DFT results

r2SCAN+U+rVV10 predicts that NaCrBr4 (No. 12) has a distance to the convex hull of 54 meV per atom and a D_calc of 4.07 g/cm3.

HSE06 gives ordered Si0.5Ge0.5 (No. 156) ((0001)-plane biaxial strain: +3%) a cell volume per atom of 22 Å^3/atom.

G₀W₀@r2SCAN gives ScGaO3 (P63cm) a calculated difference between the direct and fundamental G0W0 band gaps without excitonic effects of 0.08 eV.

r2SCAN+rVV10 gives the (100) facet of diselenium pentoxide (Se2O5) (No. 14) (terminated by 2 O over 3 O) a γ_surf of 0.1 J m⁻².

r2SCAN predicts that MnNi2Rh (I-4m2) has a cell volume per atom of 12 Å^3/atom.

r2SCAN predicts that MnNiRhPt (No. 47) has an elastic modulus c44 of 127 GPa, an elastic modulus c55 of 127 GPa and an elastic modulus c66 of 140 GPa.

r2SCAN predicts that BaCu4Al2 (No. 140) has a cell volume per atom of 17 Å^3/atom.

r2SCAN predicts that ZrAgZn11 (No. 12) has a mean imaginary part of the interband dielectric function from 800 to 2500 nm of 43.

r2SCAN+rVV10 predicts that SrMg2Sb2(0001) covered by WSe2(0001) has a W_sep of 0.369 J m⁻², a shortest film–substrate distance of 3.01 Å and an interfacial dipole energy of -0.0488 eV.

r2SCAN predicts that Sr5Pd2In (No. 140) (remark: metallic, and in good metals electrons carry most of the heat) has a B/G ratio of 1.92, a longitudinal speed of sound of 3.28 km/s, a transverse sound velocity of 1.82 km/s, a Debye sound velocity v_D of 2.02 km/s, a Debye temp. of 186 K and a theoretical minimum κ_L of 0.37 W/m-K.

MACE-MPA-0 (machine-learned potential) predicts that Ga3Al3N2As4 (No. 156) has a min. optical phonon freq. at Γ (imag. as negative) of 41.48 cm^-1.

r2SCAN predicts that CrFe3 (No. 65) has a number of electrons in occupied 3d states per Cr atom of 5.2, a Cr 3d-band center vs. E_F (occupied states) of -2.23 eV, a number of electrons in occupied 3d states per Fe atom of 6.8 and a Fe 3d-band center vs. E_F (occupied states) of -2.46 eV.

r2SCAN gives skutterudite CoAs3 (Im-3) a bulk modulus B of 124 GPa. Experimentally, CoAs3 (Im-3) has a bulk modulus of 101 GPa (skutterudite).

r2SCAN+rVV10 predicts that C14H18Ag2Br4N2 (P21/c) has a mean Bader charge on silver atoms of 0.45 e, a mean Bader charge on carbon atoms of 0.18 e, a mean Bader charge on nitrogen atoms of -1.34 e, a mean Bader charge on hydrogen atoms of 0.10 e and a mean Bader charge on bromine atoms of -0.62 e.

r2SCAN+rVV10 predicts that CdC5ONH5Cl2 (No. 15) has a N-site V_zz of -3.85 ×10²¹ V/m², a η_Q(N) of 0.32, a size of the N NMR quadrupolar coupling C_Q of 1.90 MHz, a highest NQR transition frequency for N of 1.58 MHz, a Cd-site V_zz of -3.78 ×10²¹ V/m² and a η_Q(Cd) of 0.85.

r2SCAN+rVV10 predicts that C2/c Pd5B2(100) on P6/mmm TaB2(0001) has a W_sep of 4.56 J m⁻², a shortest film–substrate distance of 2.30 Å and a work function difference (Pd5B2 minus TaB2) of -0.07 eV.

r2SCAN+U gives RbVF4·2H2O (C2/c) a Curie-Weiss temperature θ_CW of 0.31 K.

r2SCAN predicts that the (010) surface of Ti2GeSi3 (Pmmn) (ending in Ti2GeSi3 over Ti2GeSi3) has a mean in-plane tensile surface stress of 2.4 N/m.

non-SCC DFTB (tight binding) predicts that moganite (SiO2) (C2/c) (-1.5% uniaxial strain along [100]) has an E_strain of 0.480 meV per atom and a uniaxial stress σ (positive in tension) of -0.807 GPa.

a dielectric-dependent hybrid+SOC predicts that SrSn0.25Ti0.75O3/AgNb0.25Sb0.75O3 on AgTaO3(001) (remark: this method failed a lab check: barrier for electrons) has a conduction band offset E_c(AgNb0.25Sb0.75O3) − E_c(SrSn0.25Ti0.75O3) of -1.076 eV.

SevenNet-0 (machine-learned potential) predicts that Ir6Zn3AlGa2 (No. 65) has a cell volume per atom of 14 Å^3/atom.

r2SCAN+rVV10 predicts that AlGePo (R-3m) has a distance to the convex hull of 0.0 meV per atom, an energy of cohesion of 3.58 eV/atom, a D_calc of 5.77 g/cm3 and a SOC-corrected formation energy of -0.096 eV/atom.

r2SCAN predicts that M-gadolinium niobate has a Neel temperature of 2.1 K, a mean-field ordering temperature of 3.4 K, a Curie-Weiss temperature θ_CW of -3.7 K, a bandwidth of the spin-wave dispersion of 0.25 meV, a maximum magnon velocity v_max of 0.11 km/s and a min. magnon speed of 0.07 km/s. Experiment gives GdNbO4 (C2/c) a Néel temperature of 1.67 K.

r2SCAN gives O at an interstitial site in Fe15Ir (No. 221) a partial atomic volume of a single added O atom of 11.5 Å3 and a change in total cell magnetisation on addition of one oxygen atom of 1.08 μB.